Q: What does r2SCAN give for rhombohedral TiAg₂Cl₆ (R3̄) (using the Ag₂ZrCl₆ cell parameters) (remark: without LO-TO splitting)?
A: The maximum zone-center phonon frequency (no LO-TO splitting) is 313 cm-1.

Q: What does r2SCAN give for NiAs-type BaO (P63/mmc) (remark: without LO-TO splitting)?
A: The maximum zone-center phonon frequency (no LO-TO splitting) is 432 cm-1.
When BaO (Fm-3m) is measured, the highest zone-centre phonon is 146 cm⁻¹ (infrared TO mode).

Task: estimate the r2SCAN result for monoclinic lithium metavanadate (P2₁/c) (remark: without LO-TO splitting).
Answer: maximum zone-center phonon frequency (no LO-TO splitting) 1037 cm-1

Task: estimate the r2SCAN result for NiAs-type NiBi (P63/mmc) (remark: without LO-TO splitting).
Answer: maximum zone-center phonon frequency (no LO-TO splitting) 208 cm-1

Q: What does PET-OMAD-S (machine-learned potential) give for orthorhombic Ba₃Ge₄ (Immm) (remark: without LO-TO splitting)?
A: The maximum zone-center phonon frequency (no LO-TO splitting) is 220 cm-1.

Task: estimate the PET-OMat-S+D3(BJ) (machine-learned potential) result for trigonal ordered In₀.₅Al₀.₅P (P3m1) (at 4 GPa) (remark: without LO-TO splitting).
Answer: maximum zone-center phonon frequency (no LO-TO splitting) 445 cm-1

Task: estimate the r2SCAN result for rhombohedral TlHF₂ (R3̄m) (remark: without LO-TO splitting).
Answer: maximum zone-center phonon frequency (no LO-TO splitting) 1379 cm-1

Task: estimate the MACE-MPA-0 (machine-learned potential) result for BaMg2PtAu (I4mm) (remark: without LO-TO splitting).
Answer: maximum zone-center phonon frequency (no LO-TO splitting) 239 cm-1

Task: estimate the r2SCAN result for an isolated sheet of ScSbSe₃ (biaxially strained in plane by +0.8%) (remark: without LO-TO splitting).
Answer: maximum zone-center phonon frequency (no LO-TO splitting) 274 cm-1

Task: estimate the PET-MAD-S 1.6+D3(BJ) (machine-learned potential) result for orthorhombic ordered RbAl₀.₂₅Ga₀.₇₅Si₀.₅Ge₀.₅ (Imm2) ([001] axis strained uniaxially by +2.4%) (remark: without LO-TO splitting).
Answer: maximum zone-center phonon frequency (no LO-TO splitting) 431 cm-1

Q: What does r2SCAN give for 4H-zinc selenide (P6₃mc) (remark: without LO-TO splitting)?
A: The maximum zone-center phonon frequency (no LO-TO splitting) is 237 cm-1.
Experimentally, ZnSe (zinc blende, F-43m) has a highest zone-centre phonon of 205 cm⁻¹ (powder, 300 K, Raman scattering).

Q: What does PBEsol give for orthorhombic SnAg₂RaS₄ (I222) (remark: without LO-TO splitting)?
A: The maximum zone-center phonon frequency (no LO-TO splitting) is 337 cm-1.

Task: estimate the r2SCAN result for InGa5As6 (Pmm2) (remark: without LO-TO splitting).
Answer: maximum zone-center phonon frequency (no LO-TO splitting) 270 cm-1

Task: estimate the MACE-MPA-0 (machine-learned potential) result for monoclinic Bi₂Ba (C2/m) (remark: without LO-TO splitting).
Answer: maximum zone-center phonon frequency (no LO-TO splitting) 93 cm-1

Task: estimate the r2SCAN+rVV10 result for alpha-GeTe (R3m) (remark: without LO-TO splitting).
Answer: maximum zone-center phonon frequency (no LO-TO splitting) 151 cm-1
Measurements on it find a highest zone-centre phonon of 127 cm⁻¹ (rhombohedral ferroelectric, Raman scattering).

Task: estimate the r2SCAN result for In5P4Sb (I-4) (on the lattice of In5As4Sb) (remark: without LO-TO splitting).
Answer: maximum zone-center phonon frequency (no LO-TO splitting) 296 cm-1

Task: estimate the PBEsol result for Co2B (I4/mcm) (-0.8% biaxial strain in the (001) plane) (remark: without LO-TO splitting).
Answer: maximum zone-center phonon frequency (no LO-TO splitting) 539 cm-1

Task: estimate the LDA result for Y3Mg4Al2 (C2/m) (remark: without LO-TO splitting).
Answer: maximum zone-center phonon frequency (no LO-TO splitting) 301 cm-1

Task: estimate the r2SCAN result for cubic InBi₃Ba₄O₁₂ (Im3̄m) (remark: has imaginary modes; without LO-TO splitting).
Answer: maximum zone-center phonon frequency (no LO-TO splitting) 640 cm-1

Task: estimate the r2SCAN result for tetragonal strontium bismuth tantalate (I4/mmm) (remark: has imaginary modes; without LO-TO splitting).
Answer: maximum zone-center phonon frequency (no LO-TO splitting) 779 cm-1

Q: What does SevenNet-0+D3(BJ) (machine-learned potential) give for trigonal PtHfS₄ (P3̄m1) (-1% (0001) biaxial strain) (remark: without LO-TO splitting)?
A: The maximum zone-center phonon frequency (no LO-TO splitting) is 347 cm-1.

Q: What does r2SCAN+D3(BJ) give for ZrSe2 (R-3m) (on the lattice of ZrS2) (remark: without LO-TO splitting)?
A: The maximum zone-center phonon frequency (no LO-TO splitting) is 286 cm-1.

Q: What does PBEsol give for tetragonal Ga₂Se₂Te (I4₁md) ([001] axis strained uniaxially by +1%) (remark: without LO-TO splitting)?
A: The maximum zone-center phonon frequency (no LO-TO splitting) is 282 cm-1.

Task: estimate the optB88-vdW result for Pd3Ag (Pm-3m) (remark: without LO-TO splitting).
Answer: maximum zone-center phonon frequency (no LO-TO splitting) 205 cm-1

Q: What does r2SCAN+rVV10 give for Al2GeCl8 (C2/m) (remark: without LO-TO splitting)?
A: The maximum zone-center phonon frequency (no LO-TO splitting) is 545 cm-1.

Task: estimate the r2SCAN+rVV10 result for orthorhombic ordered BaTe₀.₇₅S₀.₂₅ (Pmmm) (remark: without LO-TO splitting).
Answer: maximum zone-center phonon frequency (no LO-TO splitting) 167 cm-1

Task: estimate the r2SCAN result for monoclinic MoMgCa₂O₆ (C2/m) (remark: without LO-TO splitting).
Answer: maximum zone-center phonon frequency (no LO-TO splitting) 820 cm-1

Q: What does r2SCAN+D3(BJ) give for triclinic NbTe₂Br₂ (P1̄) (+1.5% (001) biaxial strain) (remark: without LO-TO splitting)?
A: The maximum zone-center phonon frequency (no LO-TO splitting) is 265 cm-1.

Q: What does r2SCAN give for tetragonal CdZnZrLa (I4/mmm) (remark: without LO-TO splitting)?
A: The maximum zone-center phonon frequency (no LO-TO splitting) is 185 cm-1.

Task: estimate the r2SCAN result for tetragonal Ga₄Ta₄Sc₃Hf (I4mm) (remark: without LO-TO splitting).
Answer: maximum zone-center phonon frequency (no LO-TO splitting) 231 cm-1

Q: What does r2SCAN give for cubic HfAg₃F₈ (Pm3̄m) (remark: has imaginary modes; without LO-TO splitting)?
A: The maximum zone-center phonon frequency (no LO-TO splitting) is 509 cm-1.

Task: estimate the MACE-MPA-0 (machine-learned potential) result for PbTe3 (P4/nmm) (remark: without LO-TO splitting).
Answer: maximum zone-center phonon frequency (no LO-TO splitting) 105 cm-1